DFT results

Task: estimate the r2SCAN result for Ti5Te4 [I4/m] (uniaxial [110] strain of -1%) (remark: doubtful: the average over energy may be far from the value at the Fermi level itself, and can even change the other way).
Answer: DOS within ~0.2 eV of EF 0.718 states/eV per atom

Q: What does r2SCAN give for Pu2Ir3Al [R-3m]?
A: The resistivity × MFP, worst axis is 21.5 ×10⁻¹⁶ Ω m².

Q: What does r2SCAN+rVV10 give for CH5N5O6PbS [P-1]?
A: The electron DOS effective mass is 5.4 m_e, the effective density of states for electrons at T = 300 K is 3.2e+20 per cm³, the gap to the next-higher conduction band is 0.05 eV, the hole effective mass is 8.3 m_e, the hole DOS effective mass is 7.2 m_e and the VB effective density of states at 300 K is 4.8e+20 per cm³.

Task: estimate the HSE06 result for Ba4Co3NbO12 [P1].
Answer: maximum magnitude of the atomic-sphere moment μ(Co) 1.01 μ_B and maximum magnitude of the atomic-sphere moment μ(O) 0.10 μ_B

Q: What does r2SCAN give for Hf2NiZn3 [Pmm2]?
A: The N_5d(EF) of Hf in states/(eV·Hf atom) is 1.32, the N_3d(EF) of Ni in states/(eV·Ni atom) is 0.73 and the N_3d(EF) of Zn in states/(eV·Zn atom) is 0.024.

Task: estimate the r2SCAN+SOC result for holes in the valence band of Ca2GeS3 [Immm].
Answer: maximum PF/τ at 300 K 38 ×10¹⁰ W/(m K² s), maximum PF/τ at 600 K 74 ×10¹⁰ W/(m K² s) and maximum PF/τ at 900 K 90 ×10¹⁰ W/(m K² s)

Task: estimate the HSE06+D3 result for C6HCl2N3O6 [C2].
Answer: calculated bandgap 3.93 eV

Q: What does r2SCAN+rVV10 give for NpO2Cl [P2_1/m]?
A: The mean atomic volume is 18.7 Å3/atom.

Q: What does HSE06 give for Mg2Al2Se5 [P-3m1]?
A: The clamped-ion dielectric permittivity ε(∞) is 5.37, the refractive index (RI) is 2.32, the optical anisotropy Δn is 0.051, the below-gap reflectance is 0.158 and the clamped-ion polarisability is 29.5 Å³ per formula unit.

Q: What does r2SCAN+rVV10 with HSE06 band edges give for a film of Y2MoO6(100) (C2/c) on BaWO4(112) (I4_1/a)?
A: The ΔEv (Y2MoO6 relative to BaWO4) is 1.33 eV and the ΔEc (Y2MoO6 relative to BaWO4) is -1.56 eV.

Task: estimate the r2SCAN+U result for CuCr2WO8 [Cmmm].
Answer: saturation magnetic polarisation Js 0.28 T and spin polarization at EF 100 %

Task: estimate the r2SCAN with HSE06's shift result for Zn0.59In0.41Ox glass (remark: a learned potential made the glass).
Answer: n at 633 nm 2.157

Task: estimate the r2SCAN+rVV10 result for La2ZnSnSe5 [Cmc21].
Answer: E_hull 58 meV per atom, atomisation energy per atom 4.55 eV per atom, ρ_calc 6.16 g/cm^3 and ΔEf with SOC -1.538 eV per atom

Task: estimate the r2SCAN result for Zn2GeAs4 [Pnma].
Answer: rms displacement of As along the a axis at 298 K 0.092 Å, u_rms(As) along b at 298 K 0.092 Å and u_rms of As along c at 298 K 0.094 Å

Q: What does r2SCAN+SOC give for holes in Cu2O [Imma] (remark: The undoped crystal's own electrons and holes change the coefficient by 10 μV/K or more up to 10²⁰ per cm³ at 300 K, up to 10²¹ at 600 K and up to 10²¹ at 900 K, and the second set's often at heavier doping and lower temperature too. Those values, of which some even have their sign reversed, hang on the overlap, and on giving electrons and holes the same relaxation time. r2SCAN can close a real gap. HSE06 gives these bands a gap of 0.80 eV)?
A: The S (900 K, doping 1e+18 cm⁻³) is -64 μV/K, the S (900 K, doping 1e+19 cm⁻³) is -62 μV/K, the S (900 K, doping 1e+20 cm⁻³) is -16 μV/K and the S (900 K, doping 1e+21 cm⁻³) is 200 μV/K.

Q: What does r2SCAN give for WO3 [P2_12_12_1]?
A: The mean atomic volume is 13.5 Å3/atom.
In the lab, WO3 (P21/c) shows a volume of 13.22 Å³/atom (diffraction).

Q: What does r2SCAN give for Sc4AgZnGa2 [R-3m]?
A: The B0 is 86 GPa.

Q: What does r2SCAN with HSE06 band edges give for a native Al interstitial in LaAlO3 [Cmcm] (remark: further charges may be stable)?
A: The emission FWHM at 300 K for hole capture in charge state +1 is 0.75 eV.

Q: What does HISS+SOC give for Ge2STeSe2 [Cm]?
A: The calculated bandgap is 1.28 eV.

Task: estimate the r2SCAN result for LaMgPd4Al2 [R-3m].
Answer: CIE 1976 lightness 83, redness (a*) 3, b* 14 and colour coordinate C* (CIELAB) 14

Q: What does r2SCAN+rVV10 give for CsNa2PS4 [I-42m]?
A: The E_hull is 25 meV per atom, the atomisation energy per atom is 3.46 eV per atom and the ρ_calc is 2.63 g/cm^3.

Q: What does HSE03 give for BaIrSiO6 [P312] (ε = +2% along [11-20], all other strain components zero) (remark: doubtful)?
A: The calculated bandgap is 0.70 eV.

Task: estimate the r2SCAN result for cubic LiRhO2.
Answer: B0 133 GPa

Task: estimate the r2SCAN result for MgNiSi3 [Cmmm].
Answer: position of the reflectivity dip 600 nm and dip reflectivity R_dip 47 %